Calculated properties

At the r2SCAN+rVV10 level, HgS4Tl2Zn (P3m1) shows a formation energy from the elements of -0.41 eV per atom.

At the r2SCAN+rVV10 level, Al4S4Si (I-4) shows a density of 2.25 g/cm³, an energy relative to the most stable decomposition products of 14 meV atom⁻¹ and a cohesive energy per atom of 4.49 eV per atom.

At the r2SCAN+U fit to orders, Monte Carlo level, FeF2 (C2/m) (transition: Curie) shows a Curie temperature T_C by total-energy mapping of 50 K. In experiments on FeF2 (amorphous), the Curie temperature is 21 K.

At the PBE+D3(BJ) level, a 2D form of ReSTe (R3m) (4 layers) shows an energy of cleavage of 0.71 J/m^2.

At the LDA (VWN) level, ClCrO (Pmmn) shows a maximum local spin moment of 2.607 Bohr magnetons.

At the GGA-PBE level, calcite-type CCoO3 (remark: not the ground state) shows a maximum local spin moment of 2.533 Bohr magnetons.

According to r2SCAN+rVV10, NaO4RbS (I-4) has a calculated smallest valence-to-conduction band separation at the same k-point of 5.69 eV.

According to r²SCAN, ScOI (Pmmn) (remark: or more) has a heaviest principal electron mass of 50 m₀ and a largest principal effective mass of holes of 50 m₀.

At the HSE level, SrCdSn2O6 (C2/m) shows a formation energy from the elements of -1.80 eV per atom.

At the r²SCAN level, TlTaB2O6 (Pmn21) shows a volume of 13.9 Å^3/atom.

According to GGA-PBEsol, CoRh (P63/mmc) has a maximum local magnetic moment of 1.80 Bohr magnetons, a magnetic polarization J of 0.00 T, an unsigned degree of spin polarisation at E_F of 0.0 % and a ferromagnetic stabilization energy relative to the lowest competing magnetic order of -21 meV per magnetic atom.

According to r²SCAN, BiK5MoO4 (P-42m) has a formation energy from the elements of -1.59 eV per atom.

According to r2SCAN+rVV10, ClFSn (Pnma) has a highest Γ-point phonon frequency without LO–TO splitting of 327 cm⁻¹.

According to GGA-PBEsol, As2Be2Ca (P-3m1) has a frequency of the lowest Γ-point optical mode (negative values denote imaginary frequencies) of 84.45 cm⁻¹, a mean phonon thermal conductivity κ_ph at a temperature of 300 K of 28.30 W/m-K, a 300 K lattice thermal conductivity (LTC) transverse to the c axis of 34.83 W/m-K, a c-axis lattice thermal conductivity at room temperature of 15.25 W/m-K and a directionally averaged lattice thermal conductivity at room temperature without isotope scattering of 28.73 W/m-K.

According to HSE06@PBE, rock-salt SrTe (Fm-3m) has a calculated band gap of 2.41 eV. In experiments on SrTe (Fm-3m), the smallest direct gap is 3.6 eV (optical spectroscopy).

According to LDA, zinc-blende SZn (F-43m) (+1.2% biaxial strain in the (001) plane) has a volume of 18.9 Å^3/atom. When unstrained SZn (F-43m) is measured, the volume is 19.84 Å³/atom (diffraction).

According to MS2, body-centered cubic Nb has a volume of 18.1 Å^3/atom. When it is measured, the volume is 18.07 Å³/atom (diffraction).

At the GGA-PBEsol level, the (110) surface plane of sinoite (N2OSi2) (4.7 Å film) shows a surface ionization potential of 6.82 eV.

At the rev-vdW-DF2 level, HLi3O2 (Ima2) shows a formation energy from the elements of -1.76 eV per atom.

At the GGA-PBE level, C2Mo2Re (I4/mmm) shows a volume of 11.3 Å^3/atom.

According to r²SCAN, CsO4S2 (P21/c) has a calculated band gap of 2.70 eV.

At the GGA-PBE level, palmierite-type Ba3O8P2 shows a calculated band gap of 5.27 eV.

According to HSE06 with spin-orbit coupling, ordered In0.5Ga0.5Te (C2/m) has an E_g,dir − E_g (HSE06+SOC) of 0.06 eV and an E_g(HSE06) − E_g(HSE06+SOC) of 0.12 eV.

According to r²SCAN, Ta6Cu4Ga3 (P212121) has a density of 13.30 g/cm³, an energy relative to the most stable decomposition products of 5 meV atom⁻¹, a cohesive energy per atom of 5.73 eV per atom and a DOS at the Fermi level of 0.51 per eV per atom.

At the GGA-PBE level, BaGe4Zn2 (I4/mmm) shows a density of 5.32 g/cm³, an energy relative to the most stable decomposition products of 110 meV atom⁻¹, a cohesive energy per atom of 2.89 eV per atom and a DOS at the Fermi level of 0.34 per eV per atom.

According to r2SCAN+rVV10, C6Cl8Mg3Na2 (C2/m) has a bulk modulus of 47 GPa.

According to HSE06@PBE, cubic perovskite F3RbZn (Pm-3m) has a calculated lowest direct band-gap energy E_dir of 7.504 eV.

At the EDIP (force field) level, 3C-CSi (+2.4% uniaxial strain along [110], other dimensions held) shows an energy difference ΔE with respect to the unstrained lattice of 7.906 meV atom⁻¹ and a tension-positive uniaxial stress of 9.991 GPa.

According to r2SCAN+rVV10, PtTe2I (P2/m) has a formation energy from the elements of -0.31 eV per atom.

According to r²SCAN, S2Ta3 (Aem2) has a volume of 18.3 Å^3/atom. Experimentally, it has a volume of 18.05 Å³/atom (diffraction).

According to r²SCAN, Ba2CuO6Sb (P4/mmm) has a calculated band gap of 0.00 eV.

At the r2SCAN+U level, Cs6FeMo2O10 (P1) shows a volume of 26.5 Å^3/atom.